Measured properties

[measured] BaCa2MgSi2O8 (P-3, 14 atoms per cell, powder, X-ray and neutron Rietveld): unit cell volume = 173.3 Å³, or 12.38 Å³ per atom
[measured] LaCo4B4 (P42/n, 18 atoms per cell, 298 K): unit cell volume = 194.9 Å³, or 10.83 Å³ per atom
[measured] Ba6Li2P12Pb3O40 (P-1, 63 atoms per cell, 293 K, diffraction): unit cell volume = 893.2 Å³, or 14.18 Å³ per atom
[measured] K5Tl3O (Cmcm, Z = 8, 273 K, diffraction): unit cell volume = 2383 Å³, or 33.10 Å³ per atom